As3Mn3Na3O15Sm [P63/m, No. 176] / HSE06 (remark: 4f moments left out) / sizes of the largest moments within atomic spheres (Mn): 3.33 μB
CsF6Fe3O6Se2 [P-3m1, No. 164] / r2SCAN+U / bulk modulus: 48 GPa
AgGaSeTe [Cc, No. 9], 300 K / r2SCAN+rVV10 / cubic forces at classical thermal displacements percent of harmonic: 22 / four phonon percent of heat carrying phonons scattering: 26 / tunnelling percent of conductivity: 11
InNScY2 [P4/mmm, No. 123] / r2SCAN / interband ε2 (3 eV): 13 / interband ε2 (5 eV): 6.0
Pt2AgZn2 [P4/mbm], (100) surface, 11.0 Å film / SCAN+rVV10 (remark: doubtful: it includes the strain energy of another functional's geometry) / surface energy: 1.92 J/m²
LaO9Ta3 [P21/m, No. 11], O vacancy defect, 2e (0.08, 0.25, 0.99), under optimal growth conditions for forming this defect / r2SCAN with HSE06 band edges (remark: further charges may be stable; By its imaginary polar vibration the perfect crystal would distort at 0 K, and these numbers are for the undistorted form) / formation energy with Fermi level in mid gap: -2.58 eV
CaO5Te2 [P21/c, No. 14] / DD-r2SCANH with spin-orbit coupling / calculated band gap: 5.95 eV
Sb2Ta5V [P-4m2, No. 115] / r2SCAN / quadrupole coupling size (Sb): 28.8 MHz / highest NQR line (Sb): 7.69 MHz
Si2U [I41/amd, No. 141] / BLYP / energy of formation: -0.17 eV per atom [experiment: formation enthalpy -131 kJ/mol (direct-reaction calorimetry)]
Au5SrZn2 [Immm, No. 71] / r2SCAN / permittivity at 633 nm (ε1): -16 / permittivity at 633 nm (ε2): 15
Hf2Ni2P3 [C2/m, No. 12] / r2SCAN / calculated band gap with spin-orbit coupling: 0.00 eV
NbNiAu [C2/m] / r2SCAN / unscreened plasma energy of free electrons: 4.70 eV / least unscreened plasma energy over polarisations: 3.30 eV / lowest plasmon: 12.38 eV / sunlight absorbed by an opaque piece: 41 % / daylight through a 10 nm film: 17 % / width of hyperbolic range: 0.00 eV
Ag2Mg8Rh [Immm, No. 71] / r2SCAN / wavelength (dip in reflectance): 640 nm / reflectance (dip in reflectance): 57 %
CrS6Ti2 [C2/m, No. 12] / r2SCAN+rVV10 (remark: metallic, and in good metals electrons carry most of the heat) / bulk over shear modulus: 2.19 / longitudinal sound speed: 4.43 km/s / transverse sound speed: 2.36 km/s / mean sound speed: 2.64 km/s / Debye temperature: 293 K / minimum lattice thermal conductivity: 0.71 W/(m K)
Zr4Ag3 [I4/mmm] / r2SCAN / absorption of a small sphere in water (400 to 700 nm): 13 μm²/μm³ / absorption of a small sphere in water (700 to 1350 nm): 4.5 μm²/μm³
Al3As5BGa [R3m, No. 160], biaxial ε_∥ = +0.75%, (0001) plane / HSE06 / lowest optical phonon at the zone centre (negative if imaginary): 50.93 cm⁻¹
Al11Hf5 [P4mm, No. 99] / r2SCAN / energy of formation: -0.42 eV per atom
GaMn3Zr2 [P63/mmc, No. 194] / r2SCAN / states at the Fermi level: 0.75 per eV per atom
CuMn2Ti3 [P4/mmm, No. 123] / r2SCAN / density: 6.08 g/cm³
Ga3MgNi4 [Im-3m, No. 229] / r2SCAN / density: 7.97 g/cm³ / energy above competing phases: 35 meV/atom / cohesive energy: 3.95 eV/atom / states at Fermi level: 0.47 per eV per atom
Rh2Sn3Ti3 [P-62m, No. 189] / r2SCAN / sizes of spin moments (with spin-orbit coupling, Ti): 0.38 μB / net spin moment (with spin-orbit coupling): 0.49 μB per formula unit
Pd3Zn [I4/mmm, No. 139] / r2SCAN / shear modulus: 40.9 GPa / Young's modulus: 114 GPa / Poisson ratio: 0.39 / density: 11 g/cm³ / hydrostatic bulk modulus: 170 GPa / universal anisotropy index: 2.3
Hf2CuGa3 [Cm] / r2SCAN / shear modulus: 72.3 GPa / Young's modulus: 184 GPa / Poisson ratio: 0.27 / density: 10.7 g/cm³ / hydrostatic bulk modulus: 134 GPa / universal anisotropy index: 0.88
KMg2(BF4)F4 [P21/m] / r2SCAN / energy of formation: -3.46 eV per atom